{"compound": "Zr₃Ti₃Ge₂As", "space_group": "P-62m", "system": "+2% isotropic strain within the (0001) plane", "method": "r2SCAN meta-GGA", "N(E) within ~0.2 eV of EF [states/eV per atom]": 0.368, "avg. in-plane stress (+ = tension) [GPa]": 4.349}
{"compound": "AuAl", "space_group": "Pm-3m", "system": "on the lattice of PdAl", "method": "MS1", "N(E) within ~0.2 eV of EF [states/eV per atom]": 0.263, "average Fermi velocity [10⁵ m/s]": 11.45}
{"compound": "SrCuS2", "space_group": "Cmcm", "method": "DFT (PBEsol)", "N(E) within ~0.2 eV of EF [states/eV per atom]": 0.142}
{"compound": "TaMoS₂Se₂", "space_group": "Pmc2₁", "system": "sheet, 2 ML", "method": "SG4", "N(E) within ~0.2 eV of EF [states/eV per atom]": 0.518}
{"compound": "AuNi₇", "space_group": "Fm-3m", "method": "DFT (PBEsol)", "N(E) within ~0.2 eV of EF [states/eV per atom]": 1.681, "spin polarization P close to the Fermi level [%]": -80.47, "VRH shear modulus G [GPa]": 92.49, "VRH Young's modulus [GPa]": 243.3, "C11 [GPa]": 295.7, "C12 [GPa]": 181.8}
{"compound": "TaW2Mo", "space_group": "Imm2", "method": "AM05", "N(E) within ~0.2 eV of EF [states/eV per atom]": 0.373, "average Fermi velocity [10⁵ m/s]": 8.023}
{"compound": "rocksalt HfN", "system": "+2% isotropic strain within the (111) plane", "method": "MS-PBEl", "N(E) within ~0.2 eV of EF [states/eV per atom]": 0.295, "average Fermi velocity [10⁵ m/s]": 10.94, "polarization-averaged intraband plasma energy [eV]": 9.094, "ab-plane unscreened plasma frequency [eV]": 9.100, "bare c-axis plasma frequency ωp,c [eV]": 9.082, "bulk resistivity × MFP, directional mean [10⁻¹⁶ Ω m²]": 6.885, "measured": "HfN (Fm-3m): plasma energy 8.09 eV (film, 295 K, Drude-Lorentz fit to published optical spectra), plasma energy 7.3 eV (film, 295 K, Drude-Lorentz fit to published optical spectra)"}
{"compound": "NbWAl₆", "space_group": "C2/m", "system": "(010) surface, 7.7 Å thick layer", "method": "r2SCAN meta-GGA", "N(E) within ~0.2 eV of EF [states/eV per atom]": 0.407}
{"compound": "Ag₂CuSiTe₄", "space_group": "I-42m", "system": "under uniaxial strain of +3% in the [001] direction", "method": "r2SCAN-L", "N(E) within ~0.2 eV of EF [states/eV per atom]": 0.485}
{"compound": "Hf₈Al", "space_group": "I4/mmm", "system": "(001) surface, 6.4 Å thick layer", "method": "DFT (PBEsol)", "N(E) within ~0.2 eV of EF [states/eV per atom]": 1.138}
{"compound": "ReFe₂Ni", "space_group": "P4/mmm", "system": "at 2.5 GPa", "method": "mBEEF", "N(E) within ~0.2 eV of EF [states/eV per atom]": 1.145, "average Fermi velocity [10⁵ m/s]": 2.893, "spin polarization P close to the Fermi level [%]": 43.93, "highest spin magnetic moment among all atomic sites [μB]": 1.645}
{"compound": "Sc₂RuRhCo₄C₂", "space_group": "I4/mmm", "method": "DFT (PBEsol)", "N(E) within ~0.2 eV of EF [states/eV per atom]": 0.595, "spin polarization P close to the Fermi level [%]": -31.02, "highest spin magnetic moment among all atomic sites [μB]": 0.215}